First-principles data

MnPd7Ge2 (I4/mmm), (001) surface / r²SCAN / work function 4.51 eV
ErMo2Al4 (I4/mmm) / r²SCAN / plasma frequency 3.58 eV / RMS Fermi velocity 4.43 ×10⁵ m/s / ρ·λ 18.0 ×10⁻¹⁶ Ω m² / minimum plasma frequency 3.39 eV / maximum plasma frequency 3.67 eV / ρλ along the most favorable axis 16.1 ×10⁻¹⁶ Ω m²
lead(IV) sulfide (Pa-3) / rev-vdW-DF2 / V/N 28.4 Å³/atom
Na2CuHgCl6 (P1) / r²SCAN+U+rVV10 / average Bader volume of Na 9.3 Å³ / average Bader volume of Cu 11.4 Å³ / average Bader volume of Hg 21.2 Å³ / average Bader volume of Cl 30.7 Å³
amorphous 65SiO2–35GeO2 (mol%) / r²SCAN+rVV10 (remark: a learned potential made the glass) / Cahill–Pohl κ_min at 300 K 0.91 W/(m K) / Cahill-Pohl minimum thermal conductivity at high temperature 1.0 W/(m K) / longitudinal sound velocity vl 5.05 km/s / vT 3.05 km/s
P21/m Nb2Se3(10-1) on F-43m CdSe(110) / r²SCAN+rVV10 (remark: this method failed a lab check: work of separation) / work of separation W_sep 0.286 J/m2
LiUO2(PO4)·4H2O (P4/n) / r²SCAN+rVV10 and r²SCAN / centre of the most intense infrared absorption band 3415 cm⁻¹ / integrated intensity of the strongest infrared absorption band 5263 km/mol / IR intensity summed over all modes 17975 km/mol / maximum polar LO phonon wavenumber 3547 cm⁻¹
SrGa4Te7 (Pmn2_1) / r²SCAN+rVV10 / effective mass of electrons along the crystallographic a axis 0.18 mₑ / electron effective mass me* along the c direction 1.9 mₑ / me*[010] 3.1 mₑ
alpha-molybdenum trioxide (Pnma), interstitial H atom (H_{i}) / r²SCAN+rVV10 with HSE06 band edges (remark: further charges may be stable) / ZPL energy for hole capture by the 0 charge state 2.14 eV / lattice relaxation energy for hole capture by the 0 charge state 0.45 eV / mean phonon energy of the q → q + 1 hole-capture transition with q = 0 81 meV / lower bound on the Huang–Rhys factor S for hole capture in charge state 0 5.5 / classical activation energy for non-radiative capture of a hole by the defect with charge 0 1.61 eV / emission peak energy for radiative hole capture in charge state 0 1.69 eV
HZO (Pc), La–Ti complex (La_{Hf}–Ti_{Hf}), ordered mixed crystal / HSE / (0/−) level relative to the valence band maximum 0.81 eV / (0/−) level's depth below the conduction band minimum 4.78 eV / (−/2−) level relative to the valence band maximum 4.01 eV / (−/2−) level's depth below the conduction band minimum 1.57 eV / (2−/3−) level relative to the valence band maximum 5.22 eV / (2−/3−) level's depth below the conduction band minimum 0.37 eV
magnesium silicon phosphide (Pna2_1) / HSE / theoretical bandgap energy 2.54 eV; vs lab value: MgSiP2 (chalcopyrite, I-42d): band gap = 2.34 eV (UV-vis-NIR transmittance)
R-3m Sb(0001) on Im-3m Nb(110), fit 2 / r²SCAN+rVV10 / work of separation W_sep 2.26 J/m2 / closest atomic contact across the interface 2.74 Å / work function difference (Sb minus Nb) -0.213 eV
TlCrF4 (C2/c) / r²SCAN+U / number of 2p electrons per fluorine atom in filled states 5.6 / normalized first moment of the occupied F 2p projected density of states about the VBM -3.73 eV
Sc2Ni (P-62m) / r²SCAN / perceptual lightness L* 72 / colour parameter a* 3 / colour coordinate b* -3 / CIE 1976 a,b chroma 4
TlMgTiBr6 (Cc) / r²SCAN+U+rVV10 shifted to the HSE06 gap / n(0) 1.95 / electronic part of the relative permittivity (εel) 3.81 / n at 589 nm 2.03 / long-wavelength birefringence 0.021 / Δn at 589 nm 0.029 / direct optical absorption onset E_onset at 1 μm⁻¹ 2.71 eV
Hf2Cu2GeSiSb2 (P-4m2) / r²SCAN / V/N 18.3 Å³/atom